Calculated properties

Crystal; Space group; Functional; Remark; Bulk over shear modulus; Longitudinal sound speed [km/s]; Transverse sound speed [km/s]; Mean sound speed [km/s]; Debye temperature [K]; Minimum lattice thermal conductivity [W/(m K)]; measured
La4AsP3; Cmmm; r2SCAN+rVV10; -; 1.61; 5.12; 2.98; 3.31; 324; 0.67; -
SrCo2In9; P6/mmm; r2SCAN meta-GGA; metallic, and in good metals electrons carry most of the heat; 1.94; 3.82; 2.11; 2.35; 246; 0.55; -
CoCrF6; P-1; r2SCAN+U; -; 1.01; 5.05; 3.30; 3.62; 476; 1.3; -
Hf4RuRh3; I4/mmm; r2SCAN meta-GGA; metallic, and in good metals electrons carry most of the heat; 3.74; 4.37; 1.94; 2.19; 253; 0.69; -
NaGdTiO4; Pbcm; r2SCAN meta-GGA; -; 2.22; 5.87; 3.11; 3.48; 445; 1.2; -
hexavanadium tridecaoxide; C2/m; r2SCAN+U; metallic, and in good metals electrons carry most of the heat; 2.41; 8.38; 4.33; 4.85; 641; 1.9; -
calcium ruthenium trioxide; Cmcm; r2SCAN meta-GGA; -; 1.90; 7.29; 4.05; 4.51; 601; 1.7; Debye temperature = 607 K (polycrystal, calorimetric, low-temperature heat capacity)
BaSrCu4Si2; P-6m2; r2SCAN meta-GGA; metallic, and in good metals electrons carry most of the heat; 2.22; 4.45; 2.36; 2.64; 287; 0.68; -
LaPd3Ge; I4mm; r2SCAN meta-GGA; metallic, and in good metals electrons carry most of the heat; 3.50; 4.27; 1.94; 2.19; 243; 0.63; -
V3W2Cr4; P-3m1; r2SCAN meta-GGA; metallic, and in good metals electrons carry most of the heat; 2.54; 6.17; 3.13; 3.51; 445; 1.3; -
MnMoTeO6; P21212; r2SCAN+U+rVV10; -; 2.10; 4.61; 2.49; 2.78; 349; 0.95; -
C8H20N2O4; P-1; r2SCAN+rVV10; -; 2.60; 4.14; 2.09; 2.34; 349; 1.2; -